orthorhombic Ba2BiInS5 in #36, Bi on the In site
functional: r2SCAN+rVV10 with HSE06 band edges
remark: further charges may be stable
number of singly occupied orbitals in the +1 charge state: 1
number of singly occupied orbitals in the 0 charge state: 0.00

orthorhombic SiTe3 in #62
functional: r2SCAN+rVV10
density of states at the Fermi energy including spin-orbit interaction: 0.06 per eV per atom

cubic Zn3CuSe4 in #215
functional: DFT (PBEsol)
shear modulus (VRH average): 20.70 GPa
E_Hill: 56.32 GPa
elastic modulus C11: 83.20 GPa
elastic modulus C12: 58.95 GPa
elastic modulus C44: 29.63 GPa
Poisson's ratio (Hill): 0.360

tetragonal Ta3W(104) surface in #123
functional: DFT (r2SCAN)
vacuum work function: 4.87 eV

BaSe2 in Cm
functional: r2SCAN+rVV10
energy above the hull (EAH): 145 meV per atom
cohesive energy (E_coh): 4.04 eV per atom
volumetric mass density: 4.58 g/cm³
experiment: BaSe2 (ThC2 type, C2/c): density = 4.94 g/cm³ (X-ray diffraction)

monoclinic NiRhSe4 in #10
functional: r2SCAN+rVV10
maximum ρλ over the transport axes: 33.6 ×10⁻¹⁶ Ω m²

tetragonal Sr2SeF2 in #139
functional: PET-MAD-S 1.6+D3(BJ) (machine-learned potential)
remark: without LO-TO splitting
ω_max(Γ): 330 cm^-1

I41md NbP(001) on Pmn21 Ag3PSe4(010)
functional: r2SCAN+rVV10 with HSE06 band edges
remark: this method failed a lab check: a barrier's change between two metals on one substrate
n-type Schottky barrier: 0.57 eV
p-type Schottky barrier: 0.76 eV

Ag3Au4Ga in Immm
functional: DFT (r2SCAN)
absorptive part of the interband relative permittivity at 3 eV: 5.8
absorptive part of the interband relative permittivity at 5 eV: 4.5

tetragonal ZnSnSb2 in #122
functional: HISS
calculated direct gap Eg,dir: 0.906 eV
experiment: band gap = 0.4 eV

tetragonal Rb4CrS4 in #137
functional: r2SCAN+rVV10
effective density of states at the valence band edge at room temperature: 8.6e+19 cm⁻³
separation of the two highest valence bands in the VBM spin channel: 0.03 eV
ΔE to VB top of opposite spin: 0.83 eV

tetragonal YZn2Ga2 in #139
functional: r2SCAN+rVV10+SOC
remark: doubtful: differences from other cells or methods may come from unequal k-meshes, smearings or other settings
DOS near EF (about ±0.4 eV): 0.230 states/eV per atom

tetragonal NiNbO4 in #109
functional: r2SCAN+U
first-neighbor distance r(Ni–O): 1.91 Å
first-neighbor distance r(Nb–O): 1.93 Å

Fe2SN3 in Pm
functional: DFT (PBEsol)
atomic volume: 8.7 Å3/atom

InS(010)/AlAs(110) interface
functional: r2SCAN+rVV10 with HSE06 band edges
valence band step from AlAs to InS: -0.09 eV
conduction band step from AlAs to InS: -0.18 eV

K2AgAsO4 in I-4
functional: r2SCAN + SOC
energy separation of the spin-split valence bands: 13 meV
spin-splitting coefficient αVB: 0.06 eV Å
spin splitting of the conduction band: 0.00 meV